Simulation summary

[r2SCAN with spin–orbit coupling] Ag2PdO2 (space group Immm, #71) (remark: The undoped crystal's own electrons and holes change the coefficient by 10 μV/K or more up to 10¹⁸ per cm³ at 300 K, up to 10²⁰ at 600 K and up to 10²⁰ at 900 K, and the second set's often at heavier doping and lower temperature too. Those values, of which some even have their sign reversed, hang on the gap, and on giving electrons and holes the same relaxation time. r2SCAN usually makes a gap too narrow. HSE06 gives these bands a gap of 1.10 eV): undoped Seebeck coefficient with scattering by density of states (300 K) = -346 μV/K, undoped Seebeck coefficient with scattering by density of states (600 K) = -202 μV/K, undoped Seebeck coefficient with scattering by density of states (900 K) = -168 μV/K
[GFN1-xTB (tight binding)] tetradymite-type Bi2Se2Te, uniaxial strain ∥ [0001]: +3.6%: volume = 27.8 Å³ per atom [expt.: unstrained Bi2Se2Te (R-3m): volume = 29.43 Å³/atom (diffraction)]
[HSE06] Bi3In5S12 (space group C2/m, #12), substitutional tin on the indium site, 4i site at (0.4, 0, 0.01): transition level above valence band (+1/-1) = 1.59 eV, transition level below conduction band (+1/-1) = 0.50 eV
[r2SCAN] NaZnUN3 (space group P2_1/m, #11): energy above hull = 40 meV/atom, cohesive energy = 4.56 eV/atom, density = 7.24 g/cm³, formation energy with spin-orbit coupling = -0.859 eV/atom